Crystal; Symmetry; Case; Theory; Remark; Result; measured
LiCa3Sb; No. 63; -; DFT (r2SCAN); -; net magnetization 0.00 Bohr magnetons per atom; -
BaSeS2; No. 113; -; r2SCAN+rVV10; -; "band-gap shift per unit pressure -3.0 meV/GPa; computed volume deformation potential of the band gap aV 0.12 eV; computed aV (lowest direct gap) 0.12 eV; bulk modulus under hydrostatic loading 41.2 GPa"; -
GdGeSbO6; No. 149; -; DFT (r2SCAN); -; net magnetization 0.78 Bohr magnetons per atom; -
Sn3Ge2Si7; No. 8; -; r2SCAN+rVV10; doubtful: it includes the strain energy of another functional's geometry; formation enthalpy 0.12 eV/atom; -
alpha-BeH2; -; -; rVV10; -; "shear modulus (isotropic average) 25.0 GPa; polycrystalline Young's modulus E 56.9 GPa; ν (polycrystalline) 0.139; second-order elastic constant C11 48.4 GPa; second-order elastic constant C12 2.2 GPa; second-order elastic constant C13 3.2 GPa"; -
Ca2La3Sb3; No. 193; -; r2SCAN+rVV10; -; volume 31.6 A^3/atom; -
TaPd5Al; P4/mmm; -; DFT (r2SCAN); -; "Im ε_inter at ħω = 3 eV 23; Im ε_inter at ħω = 5 eV 6.8"; -
BaPuO2N; No. 123; -; hybrid DFT (HSE06); -; computed energy band gap 2.16 eV; -
Mg2AuGa; No. 11; -; DFT (r2SCAN); -; "C44 32.1 GPa; C55 17.3 GPa; C66 51.6 GPa; C15 17.4 GPa; C25 4.3 GPa; C35 5.2 GPa"; -
Ba2Sr8Mg; C2/m; -; DFT (r2SCAN); -; "Sr–Sr nearest-neighbor distance 3.95 angstrom; minimum strontium–magnesium bond distance d_min 3.96 angstrom; minimum barium–magnesium bond distance d_min 4.06 angstrom"; -
AuHfTiO5; No. 65; -; r2SCAN+U; -; computed energy band gap 0.46 eV; -
CaSnS2; P21/m; electrons; r2SCAN + SOC; The undoped crystal's own electrons and holes change the coefficient by 10 μV/K or more up to 10¹⁸ per cm³ at 900 K, and the second set's often at heavier doping and lower temperature too. Those values hang on the gap, and on giving electrons and holes the same relaxation time. r2SCAN usually makes a gap too narrow. HSE06 gives these bands a gap of 0.81 eV; "maximum power factor divided by relaxation time at 600 K 10 ×10¹⁰ W/(m K² s); maximum power factor divided by relaxation time at 900 K 22 ×10¹⁰ W/(m K² s)"; -
HInO2; R3m; -; DFT (r2SCAN); -; computed energy band gap 2.76 eV; HInO2 (Pmn21): optical gap = 3.7 eV (at an unstated temperature, by diffuse reflectance, on a powder)
Y2Pd5Zn2In; No. 127; -; DFT (r2SCAN); -; "Im ε_inter at ħω = 0.5 eV 73; Im ε_inter at ħω = 0.75 eV 40; Im ε_inter at ħω = 1 eV 34; Im ε_inter at ħω = 1.25 eV 32; Im ε_inter at ħω = 1.5 eV 25; Im ε_inter at ħω = 2 eV 15"; -
Mg3Pd4In2; No. 164; -; DFT (LDA); doubtful: it includes the strain energy of another functional's geometry; formation enthalpy -0.63 eV/atom; -
Ba2Ag3ZnSn4; No. 115; -; DFT (r2SCAN); -; bulk modulus B 54 GPa; -